{"compound": "zinc cobalt selenide (ZnCo4Se8)", "space_group": "F-43m, #216", "method": "DFT (r2SCAN)", "EFG tensor eigenvalue Vzz for Zn [×10²¹ V/m²]": 0.00, "EFG tensor eigenvalue Vzz for Co [×10²¹ V/m²]": -1.28, "ηQ(Co)": 0.00, "Co quadrupolar coupling magnitude [MHz]": 13.0, "highest Co NQR frequency [MHz]": 2.78}
{"compound": "CuZn(110) on VSi-ended V3Si(001) (A15 structure)", "method": "r2SCAN+rVV10", "work of separation W_sep [J/m2]": 3.32, "work of adhesion (capped at twice the metal surface energy) [J/m2]": 3.23, "wetting angle θ [°]": 0, "equilibrium interfacial distance d0 [Å]": 2.08}
{"compound": "La-Mg-Ga-Al compound LaMgGa2Al", "space_group": "I-4m2, #119", "method": "hybrid DFT (HSE06)", "E_form [eV atom⁻¹]": -0.55}
{"compound": "ZnTe (100) on a GaSb (100) substrate, coincidence cell 2", "method": "r2SCAN+rVV10", "min. cross-interface atomic distance [Å]": 2.58}
{"compound": "hafnium silicon telluride", "space_group": "P4/nmm, #129", "method": "DFT-PBEsol", "phonon-limited resistivity along the most conductive direction at 300 K [μΩ-cm]": 12.25, "resistivity anisotropy ρ_max/ρ_min": 7.20, "phonon-limited electrical resistivity at 77 K from the Ziman formula [μΩ-cm]": 2.27, "phonon-limited TCR at 300 K [% per K]": 0.387, "electron momentum relaxation time at 300 K (Drude model) [fs]": 25.3, "PBEsol plasma energy [eV]": 3.36}
{"compound": "barium palladium sulfide (BaPdS2)", "space_group": "Cmcm, #63", "system": "La at the Ba position, in the growth environment that most promotes this defect", "method": "r2SCAN+rVV10 with HSE06 band edges", "remark": "further charges may be stable", "energy of defect formation with the Fermi level at the gap centre [eV]": 0.39}
{"compound": "ZnTe", "system": "Zr migration by the interstitial mechanism, zinc-blende, charge +1, unpaired electrons: 3", "method": "hybrid DFT (HSE06)", "remark": "The search reached its limit of time before it had tried every likely hop, so a lower path is likelier than usual; If the spin changes on the way, to 1 unpaired electrons, the barrier in r2SCAN could be as low as 1.38 eV; this method missed its lab check", "3D migration barrier [eV]": 2.14}
{"compound": "V-Au compound VAu4", "space_group": "C2/m, #12", "system": "-0.8% (001) biaxial strain", "method": "DFT (r2SCAN)", "mean atomic volume [Å³ per atom]": 16.9}
{"compound": "Fe(CH6N3)2(SO4)2F", "space_group": "C2/c, #15", "observed": "volume = 9.69 Å³/atom (293 K, diffraction)", "method": "r2SCAN+rVV10", "mean atomic volume [Å³ per atom]": 9.3}
{"compound": "Na2Y2PaS6", "space_group": "C2/m", "method": "r2SCAN+rVV10", "density-of-states mass of conduction electrons [m_0]": 1.3, "electron effective density of states (Nc) at 300 K [cm^-3]": 3.6e+19, "separation between the lowest conduction band and the next one of the same spin [eV]": 0.12, "absolute energy difference between the majority- and minority-spin conduction band edges [eV]": 0.11, "valence-band hole effective mass [m_0]": 36, "density of states effective mass of holes [m_0]": 11}
{"compound": "Sc3Te", "space_group": "P21/m", "method": "DFT (r2SCAN)", "D(EF) with spin-orbit interaction [per eV per atom]": 0.55}
{"compound": "HfCs2Cl4Br2", "space_group": "C2/m, #12", "system": "+2% (100) biaxial strain", "method": "DFT-PBEsol", "mean atomic volume [Å³ per atom]": 32.7}
{"compound": "copper zinc germanide (Cu14ZnGe)", "space_group": "Amm2, #38", "system": "neutral Cu-site vacancy (site 2 of 7), 48-atom supercell, referenced to the pure elements", "method": "hybrid DFT (HSE06)", "remark": "doubtful: it includes the strain energy of another functional's geometry", "defect formation energy [eV]": 1.06}
{"compound": "rubidium sodium indium arsenide (Rb2NaInAs2)", "space_group": "Ibam, #72", "method": "hybrid DFT (HSE06)", "calculated minimum direct energy gap [eV]": 1.40, "calculated E_gap with SO coupling [eV]": 1.30}
{"compound": "Tl3H2Br", "space_group": "Immm, #71", "system": "at 1.5 GPa", "method": "DFT (LDA)", "mean atomic volume [Å³ per atom]": 20.4}
{"compound": "Sr3Ge2B6O16", "space_group": "P-1, #2", "system": "n-type conduction", "method": "HSE06 with spin–orbit coupling", "maximum PF/τ at 300 K [×10¹⁰ W/(m K² s)]": 3.1, "maximum PF/τ at 600 K [×10¹⁰ W/(m K² s)]": 8.4, "maximum PF/τ at 900 K [×10¹⁰ W/(m K² s)]": 14}
{"compound": "cobalt uranium oxide (CoU2O6)", "space_group": "P321, #150", "system": "T = 600 K", "method": "r2SCAN+U", "50% thermal conductivity accumulation frequency at 100 nm grain size [1/cm]": 51, "90% thermal conductivity accumulation frequency at 100 nm grain size [1/cm]": 136}
{"compound": "barium manganese iron fluoride (BaMnFeF7)", "space_group": "P2_1/c, #14", "system": "(010) surface, outermost layer F, subsurface F and Mn", "method": "r2SCAN+U", "calculated band gap at the surface [eV]": 1.80}
{"compound": "Cu-Al compound Cu3Al5", "space_group": "Pmm2, #25", "method": "DFT (LDA)", "mean atomic volume [Å³ per atom]": 13.6}
{"compound": "CaRhCuSi2", "space_group": "I-4m2", "method": "DFT (r2SCAN)", "spectral position of the reflectivity minimum [nm]": 430, "reflectance at the dip [%]": 33}
{"compound": "RbAgCdS2", "space_group": "Cmme", "method": "r2SCAN+rVV10", "me* [m_0]": 0.39}
{"compound": "Co-Ir-Al compound CoIr2Al4", "space_group": "R-3m, #166", "method": "DFT (r2SCAN)", "μ_0M_s [T]": 0.11, "DOS spin polarization at EF [%]": -42}
{"compound": "delta-ammonium bromide", "observed": "NH4Br (cubic, Pm-3m): bulk modulus = 16.2 GPa (single crystal, 250 K); NH4Br (solid, Pm-3m): density = 2.4314 g/cm³ (single crystal, 300 K)", "method": "r2SCAN+rVV10", "G-modulus [GPa]": 13.3, "Young's modulus [GPa]": 33.8, "Poisson's ratio ν": 0.27, "mass per unit volume [g/cm^3]": 2.57, "incompressibility K [GPa]": 24.2, "universal anisotropy index A^U": 0.01}
{"compound": "GeAs2Te4", "space_group": "R-3m, #166", "method": "hybrid DFT (HSE06)", "calculated minimum direct energy gap [eV]": 0.72}